1. NbPt2/β-Ga2O3 (100) interface: r2SCAN with HSE06 band edges (remark: this method failed its lab check) Ec − EF at the interface 0.60 eV, EF − Ev at the interface 3.58 eV
2. monoclinic NaMnInCl4 in #11: r2SCAN+U+rVV10 conduction-band density-of-states effective mass 2.0 m_e, conduction-band effective DOS at 300 K 7.3e+19 cm^-3, energy difference from the first conduction band to the next with the same spin 0.00 eV, effective mass of holes 1.7 m_e, density-of-states mass md* for holes 3.8 m_e, effective density of states at the valence band edge at 300 K 1.9e+20 cm^-3
3. orthorhombic Mo2PdPt3 in #25: r2SCAN elastic constant C11 482 GPa, elastic constant C12 226 GPa, elastic constant C13 128 GPa, elastic constant C22 420 GPa, elastic constant C23 215 GPa, elastic constant C33 497 GPa
4. Cu3Au-type TaIr3: r2SCAN+rVV10 cell volume per atom 14.8 Å^3/atom [measured: volume = 14.70 Å³/atom (diffraction)]
5. monoclinic NaCrGe2O6 in #15: r2SCAN+U compression modulus 100 GPa
6. NaBaScSi2O7 in P21/m: r2SCAN net magnetic moment μ 0.00 μ_B/atom
7. tetragonal K6Co2O5 in #136: r2SCAN+U bandgap pressure coefficient αP 83.9 meV/GPa, calculated bandgap volume deformation potential αV -3.38 eV, calculated change in the smallest direct energy gap per unit volumetric strain -3.40 eV, logarithmic volume derivative of the magnetic moment 0.10, B 40.3 GPa
8. Ag3VS4 in Pmn21: HSE06 calculated bandgap 1.40 eV
9. HfZrTiSeS5 in Cm: OFR2 (remark: doubtful) electron effective mass m* 0.80 m_e
10. triclinic C13H9BCl3N in #2: r2SCAN+rVV10 shifted to the HSE06 gap n∞ 1.96, electronic part of the relative permittivity (εel) 3.82, refractive index at a wavelength of 589 nm 2.11, double refraction at long wavelengths 0.630, Δn(589 nm) 0.836, threshold energy for direct absorption of 1 per micrometer 2.63 eV
11. orthorhombic BaMg5Ge3 in #62: r2SCAN cell volume per atom 22.8 Å^3/atom
12. ML WSe2 covered by SiO2 (100) [I-42d]: r2SCAN+rVV10 (remark: this method missed its lab check) film's through-thickness static dielectric constant κ 3.81